First-principles data

When KEuSiS4 [P21] (on the r2SCAN structure) is calculated with HISS, the theoretical bandgap energy is 1.9 eV. When it is measured, the band gap is 1.72 eV. We ran r2SCAN+U on holmium chromate(V) (HoCrO4) [I4122] (remark: 4f levels left out) and found that its theoretical bandgap energy is 0.4 eV. We ran HSE on Cu2SF [Imma] and found that its theoretical bandgap energy is 0.0 eV. When SrCa3Rh8 [R3m] is calculated with HSE, the theoretical bandgap energy is 0.0 eV. We ran DD-RSH-CAM with spin-orbit coupling on Cs4Li4Cu2Ga2Se5S3 [P2] and found that its theoretical bandgap energy is 3.8 eV. We ran HSE on Sc6P2Te3Se [C2/m] and found that its theoretical bandgap energy is 0.0 eV. We ran HSE on Na3AlTe3 [Cmce] and found that its theoretical bandgap energy is 3.2 eV. When Cs2Pa(BO3)2 [R-3m] is calculated with r²SCAN, the theoretical bandgap energy is 1.3 eV. When Ti2Fe2IrPtGa2 [P-4m2] is calculated with r²SCAN, the theoretical bandgap energy is 0.0 eV. When PdIn6Sb2 [P-62m] is calculated with HSE, the theoretical bandgap energy is 0.0 eV. We ran HSE on MgTaRh2 [P4/mmm] (remark: doubtful: it relaxed to a cell whose proportions differ from the given one's by over 8%) and found that its theoretical bandgap energy is 0.0 eV. We ran HSE on Pd3PtSe4 [P42/m] and found that its theoretical bandgap energy is 0.3 eV. When c-Zr3N4 [I-43d] is calculated with HLE16, the theoretical bandgap energy is 0.8 eV. Experimentally, it has a band gap of 1.6 eV (cubic Th3P4 type, direct; spectroscopy combined with theory, soft X-ray spectroscopy). When PrCOB (Ca4PrO(BO3)3) [Cm] is calculated with DFT-LDA (remark: 4f levels left out), the theoretical bandgap energy is 4.4 eV. We ran rMS-RPBEl on IrPO4 [I41md] and found that its theoretical bandgap energy is 0.7 eV. When Cu2CdGeTe3Se [Cm] is calculated with HSE, the theoretical bandgap energy is 0.7 eV.